Calculated properties

At the rev-vdW-DF2 level, trigonal WSSe (P3m1, No. 156) shows a calculated smallest direct gap of 0.737 eV. In the lab, WSSe (alloy, P63/mmc) shows an optical gap of 1.77 eV (1 layer, micro-photoluminescence peak).
At the DFT (r2SCAN) level, monoclinic Sr2AuSn (P21/m, No. 11) shows a states at the Fermi level per eV per atom of its element (Sr 4d) of 0.43, a states at the Fermi level per eV per atom of its element (Au 5d) of 0.059, a states at the Fermi level per eV per atom of its element (Sn 5s) of 0.025 and a states at the Fermi level per eV per atom of its element (Sn 5p) of 0.85.
According to DFT (r2SCAN), orthorhombic Mg8AuSn2 (Immm, No. 71) has a states at the Fermi level of 0.24 per eV per atom.
At the DFT (r2SCAN) level, triclinic Sr2Pt7O18 (P-1, No. 2) shows a states at Fermi level with spin-orbit coupling of 0.26 per eV per atom.
At the r²SCAN+rVV10 level, triclinic Pb2AuI7 (P-1, No. 2) shows a share of the positive part of the expansion at 300 K that modes with a negative Grüneisen parameter cancel, by r2SCAN of 0.00 %.
At the DFT (r2SCAN) level, benitoite-type KCaP3O9 shows a magnetic moment of 0.00 μB per atom.
According to DFT-PBEsol, monoclinic WMo6 (C2/m, No. 12) (ε_biax = +1.6% in the (001) plane) has a volume of 15.7 Å³ per atom.
According to r²SCAN+SOC, holes in scheelite-type samarium orthoarsenate has a Seebeck coefficient at 900 K (doping 1e+18 per cm³) of 887 μV/K, a Seebeck coefficient at 900 K (doping 1e+19 per cm³) of 689 μV/K, a Seebeck coefficient at 900 K (doping 1e+20 per cm³) of 490 μV/K and a Seebeck coefficient at 900 K (doping 1e+21 per cm³) of 294 μV/K.